Within r2SCAN+rVV10, NaNi2O4 (R-3m, no. 166) is found to have a largest atomic moment of 1.60 μB, a magnetisation of 0.00 T and a lead of parallel spins over the best other order of -8 meV per magnetic atom. Within r2SCAN, FeAsSe (P212121) is found to have a largest atomic moment of 1.06 μB, a magnetisation of 0.00 T, a size of the spin polarisation at Fermi level of 0.0 % and a lead of parallel spins over the best other order of -19 meV per magnetic atom. Ba3MgMn2O6 (C2, no. 5) was studied in r2SCAN, where its largest atomic moment equals 3.63 μB, its magnetisation equals 0.00 T and its lead of parallel spins over the best other order equals -81 meV per magnetic atom. Within r2SCAN, barium iron molybdenum oxide (I4/mmm, no. 139) is found to have a largest atomic moment of 3.66 μB, a magnetisation of 0.00 T, a size of the spin polarisation at Fermi level of 0.0 % and a lead of parallel spins over the best other order of -12 meV per magnetic atom. When Ba2FeMoO6 (Fm-3m) is measured, the ordered moment is 4.1 μB (for Fe, 10 K, neutron powder diffraction) and the saturation moment per atom is 0.372 μB (polycrystal, 10 K, SQUID magnetometry). Within r2SCAN+rVV10, CsNb2Cl5 (I4mm, no. 107) is found to have a largest atomic moment of 1.22 μB, a magnetisation of 0.00 T, a size of the spin polarisation at Fermi level of 0.0 % and a lead of parallel spins over the best other order of -42 meV per magnetic atom. Within r2SCAN, Na2CrS2 (Cmc21) is found to have a largest atomic moment of 3.33 μB, a magnetisation of 0.00 T and a lead of parallel spins over the best other order of -9 meV per magnetic atom. Within r2SCAN, Mn3Ti3O8 (R-3m, no. 166) is found to have a largest atomic moment of 4.11 μB, a magnetisation of 0.22 T, a size of the spin polarisation at Fermi level of 100 % and a lead of parallel spins over the best other order of -31 meV per magnetic atom. Cu2ReCl6 (R-3, no. 148) was studied in r2SCAN+rVV10, where its largest atomic moment equals 1.70 μB, its magnetisation equals 0.00 T and its lead of parallel spins over the best other order equals -25 meV per magnetic atom. PtTcCl6 (P-1, no. 2) was studied in r2SCAN+rVV10, where its largest atomic moment equals 1.86 μB, its magnetisation equals 0.00 T and its lead of parallel spins over the best other order equals -22.5 meV per magnetic atom. Within PBE, Cs3MnCl6 (P21/c, no. 14) is found to have a largest atomic moment of 3.50 μB, a magnetisation of 0.00 T and a lead of parallel spins over the best other order of 0.0 meV per magnetic atom. Within r2SCAN, CaRe2P2 (I4/mmm) (remark: the magnetic order is undecided) is found to have a largest atomic moment of 0.14 μB, a magnetisation of 0.06 T, a size of the spin polarisation at Fermi level of 23 % and a lead of parallel spins over the best other order of 2.2 meV per magnetic atom. Within r2SCAN, EuAlO2F (P4/mmm, no. 123) is found to have a largest atomic moment of 6.83 μB, a magnetisation of 1.49 T and a lead of parallel spins over the best other order of 7 meV per magnetic atom. MnS3 (R-3, no. 148) was studied in PBE, where its largest atomic moment equals 4.06 μB, its magnetisation equals 0.00 T and its lead of parallel spins over the best other order equals -111 meV per magnetic atom. Within r2SCAN, Ce2Ni3Zn14 (R-3m, no. 166) (remark: the magnetic order is undecided) is found to have a largest atomic moment of 0.90 μB, a magnetisation of 0.08 T, a size of the spin polarisation at Fermi level of 13 % and a lead of parallel spins over the best other order of -2 meV per magnetic atom. Rb2Mn3S4 (Ibam, no. 72) was studied in r2SCAN+rVV10, where its largest atomic moment equals 4.07 μB, its magnetisation equals 0.00 T and its lead of parallel spins over the best other order equals -319 meV per magnetic atom. manganese(IV) fluoride (P-1, no. 2) was studied in HSE06, where its largest atomic moment equals 2.37 μB, its magnetisation equals 0.00 T and its lead of parallel spins over the best other order equals -6 meV per magnetic atom. Cs8Cu7Br16 (Immm, no. 71) was studied in r2SCAN, where its largest atomic moment equals 0.41 μB, its magnetisation equals 0.00 T and its lead of parallel spins over the best other order equals -6 meV per magnetic atom. Ni4TeO8 (C2/m, no. 12) was studied in r2SCAN+U, where its largest atomic moment equals 1.68 μB, its magnetisation equals 0.16 T and its lead of parallel spins over the best other order equals -27 meV per magnetic atom. BaSrNp2O6 (Cmmm, no. 65) was studied in r2SCAN, where its largest atomic moment equals 2.57 μB and its magnetisation equals 0.00 T. MgFe2O4 (Fd-3m) was studied in r2SCAN+U, where its largest atomic moment equals 4.03 μB, its magnetisation equals 0.00 T and its lead of parallel spins over the best other order equals -2 meV per magnetic atom. Measurements on it find an ordered moment of 3.89 μB (spinel, for Fe, Fe3+ on tetrahedral A site, 14 mol% Mg on A sites, neutron diffraction) and a saturation magnetisation of 0.138 T (spinel, 298 K). Within r2SCAN, LiOsWO6 (R3, no. 146) is found to have a largest atomic moment of 1.07 μB, a magnetisation of 0.00 T, a size of the spin polarisation at Fermi level of 0.0 % and a lead of parallel spins over the best other order of -157 meV per magnetic atom. Lu10MgMn12C18 (I-43m, no. 217) was studied in r2SCAN, where its largest atomic moment equals 1.68 μB, its magnetisation equals 0.00 T, its size of the spin polarisation at Fermi level equals 0.0 % and its lead of parallel spins over the best other order equals -113 meV per magnetic atom. Within r2SCAN, Cu8Zn9NiS18 (P31m, no. 157) (remark: the magnetic order is undecided) is found to have a largest atomic moment of 0.95 μB, a magnetisation of 0.01 T, a size of the spin polarisation at Fermi level of 28 % and a lead of parallel spins over the best other order of 3 meV per magnetic atom. RbLiMnO3 (Cmcm, no. 63) was studied in r2SCAN+U, where its largest atomic moment equals 2.36 μB, its magnetisation equals 0.00 T and its lead of parallel spins over the best other order equals -7 meV per magnetic atom. Within r2SCAN, Mn2Pd4InSb (P4/mmm, no. 123) is found to have a largest atomic moment of 4.24 μB, a magnetisation of 0.79 T, a size of the spin polarisation at Fermi level of 12 % and a lead of parallel spins over the best other order of 16 meV per magnetic atom. Within PBE, Na2MnFeH6 (R3m, no. 160) is found to have a largest atomic moment of 3.28 μB, a magnetisation of 0.59 T and a lead of parallel spins over the best other order of 14 meV per magnetic atom. Within r2SCAN, Cr2ReO6 (P42/mnm) is found to have a largest atomic moment of 2.38 μB, a magnetisation of 0.89 T and a lead of parallel spins over the best other order of 4 meV per magnetic atom. Experiment gives it an ordered moment of 1.63 μB (for Cr, 2 K, neutron powder diffraction). Within r2SCAN+U, Li3MnFe2F12 (I41md, no. 109) is found to have a largest atomic moment of 4.03 μB, a magnetisation of 0.00 T and a lead of parallel spins over the best other order of -39 meV per magnetic atom. FeVWO7 (P-1) was studied in r2SCAN+U, where its largest atomic moment equals 4.00 μB, its magnetisation equals 0.00 T and its lead of parallel spins over the best other order equals -4.4 meV per magnetic atom. Within r2SCAN, cobalt monotelluride (P63/mmc, no. 194) is found to have a largest atomic moment of 1.53 μB, a magnetisation of 0.00 T, a size of the spin polarisation at Fermi level of 0.0 % and a lead of parallel spins over the best other order of -10 meV per magnetic atom. CsRbTc2Br6 (Fm-3m, no. 225) was studied in r2SCAN, where its largest atomic moment equals 3.67 μB, its magnetisation equals 0.00 T and its lead of parallel spins over the best other order equals -310 meV per magnetic atom. Ni2O2(OH) (C2/m) was studied in r2SCAN+U, where its largest atomic moment equals 1.67 μB, its magnetisation equals 0.22 T and its lead of parallel spins over the best other order equals -65 meV per magnetic atom.